Simulation summary

Within HSE12, a (101)-oriented surface of tetragonal Nb5VW4 (P4/mmm) (9.4 Å film) is found to have a WF of 3.85 eV.
monoclinic Na2NpVO6 (C2/m) was studied in r2SCAN+U, where its Vzz(Na) equals -0.66 ×10²¹ V/m², its sodium electric field gradient (EFG) asymmetry parameter equals 0.17, its Na NQCC (absolute value) equals 1.65 MHz, its maximum sodium nuclear quadrupole resonance (NQR) frequency equals 0.829 MHz, its Vzz(V) equals -1.94 ×10²¹ V/m² and its vanadium electric field gradient (EFG) asymmetry parameter equals 0.03.
amorphous zinc germanium indium oxide (Ge/(Zn+Ge+In) = 0.24, In/(Zn+Ge+In) = 0.2) was studied in r2SCAN+rVV10 (remark: a learned potential made the glass; this method failed its lab check; its conductivities tend to be low), where its κAF(300 K) equals 0.691 W/mK and its coefficient of thermal diffusivity at 300 K equals 0.273 mm²/s.
tetragonal PdS (palladium(II) sulfide) (P42/mmc) was studied in r²SCAN, where its calculated band-gap energy equals 0.00 eV. Experiment gives PdS (P42/m) a band gap of 1.6 eV.
rhombohedral CeSnO4 (R-3m) (1 + 1 superlattice) was studied in r2SCAN0, where its average volume per atom equals 11.8 A^3/atom.
orthorhombic Sr2CuPdAl6 (Amm2) was studied in r²SCAN, where its average volume per atom equals 20.6 A^3/atom.
tetragonal AlN (aluminum nitride) (P42/mnm) (-3% uniaxial strain along [110]) was studied in SCAN, where its average volume per atom equals 10.6 A^3/atom. As measured, unstrained AlN (P63mc) has a volume of 10.43 Å³/atom (diffraction).
orthorhombic MgCdTe2 (Pmn21) was studied in r2SCAN+rVV10, where its 1D u_rms(Mg) at 0 K equals 0.064 angstrom, its 1D u_rms(Cd) at 0 K equals 0.049 angstrom and its 1D u_rms(Te) at 0 K equals 0.044 angstrom.
A dilute solid solution of palladium in monoclinic Mo3Al8 (C2/m) was studied in r²SCAN (remark: it replaces Mo), where its E_sol at the solubility limit equals 0.77 eV and its relaxation volume ΔV_rel equals 0.1 Å³ per solute atom.
Within HSE06, a (102)-oriented surface of monoclinic Sr2RhF7 (P21/c) (outermost layer 4 F, subsurface F, from the bulk band edges) is found to have a surface ionisation energy of 8.22 eV.
Within r²SCAN, monoclinic Na2AgNpSe4 (P2/m) is found to have a magnetic moment of 0.26 μB/atom.
amorphous Si44Se56 was studied in r2SCAN+rVV10 (remark: a learned potential made the glass), where its density equals 3.19 g/cm3.
Within r2SCAN+U, tetragonal FeVAsO6 (P42nm) (remark: without LO-TO splitting) is found to have a highest Γ-point phonon frequency of 810 cm⁻¹.
Al4P3Bi (R3m) was studied in r2SCAN-L, where its formation energy per atom equals -0.45 eV/atom.
hexagonal ScS (scandium monosulfide) (P63/mmc) was studied in r2SCAN+rVV10, where its average volume per atom equals 17.9 A^3/atom. In the lab, ScS (Fm-3m) shows a volume of 17.23 Å³/atom (diffraction).
Within r²SCAN, orthorhombic La4Ga6O15 (Ima2) is found to have an RMS atomic displacement (La, a axis, 298 K) of 0.087 angstrom, an rms vibrational amplitude of La in the b direction at 298 K of 0.073 angstrom, an rms vibrational amplitude of lanthanum in the c direction at 298 K of 0.075 angstrom, an RMS atomic displacement (Ga, a axis, 298 K) of 0.082 angstrom, an rms vibrational amplitude of Ga in the b direction at 298 K of 0.088 angstrom and an rms vibrational amplitude of gallium in the c direction at 298 K of 0.070 angstrom.
tetragonal K2LiAg3V2O8 (P-4) (-2% biaxial strain in the (001) plane) was studied in evGW0@PBEsol, where its calculated band-gap energy equals 3.43 eV.
orthorhombic PbS (lead(II) sulfide) (Pnma) was studied in r2SCAN+rVV10, where its energy above hull (E_hull) equals 14 meV per atom, its E_coh equals 3.75 eV/atom, its density equals 7.58 g/cm3 and its heat of formation with spin-orbit effects included equals -0.549 eV/atom. When PbS (Fm-3m) is measured, the cohesive energy is 137 kcal/mol and the formation enthalpy is -100.4 kJ/mol (298 K). When PbS (phase not stated) is measured, the density is 7500 kg/m³ (cubic).
Within r²SCAN, monoclinic Ni2RhTe2 (P21/m) is found to have an average volume per atom of 18.1 A^3/atom.
monoclinic Na3TlF7 (Cm) was studied in HSE06, where its calculated energy gap for one spin direction equals 5.69 eV.
cubic LiBeSb (F-43m) was studied in r²SCAN, where its density equals 4.50 g/cm3, its decomposition energy (negative if stable) equals -8 meV per atom and its E_coh equals 2.98 eV/atom.
Within r²SCAN, trigonal PdIrTeO6 (P-31c) is found to have a density of 8.21 g/cm3.
La3CuN (Pnma) was studied in r²SCAN, where its nitrogen 2p occupation number per atom equals 3.9 and its DOS-weighted average of E − EF over occupied N 2p states equals -2.88 eV.
Within r²SCAN, hexagonal Th5Sn4 (P63/mcm) is found to have a thorium 6d occupation number per atom of 2.9, a DOS-weighted average of E − EF over occupied Th 6d states of -1.67 eV, a thorium 5f occupation number per atom of 0.4, a DOS-weighted average of E − EF over occupied Th 5f states of -1.09 eV, a tin 5s occupation number per atom of 1.3 and a DOS-weighted average of E − EF over occupied Sn 5s states of -7.12 eV.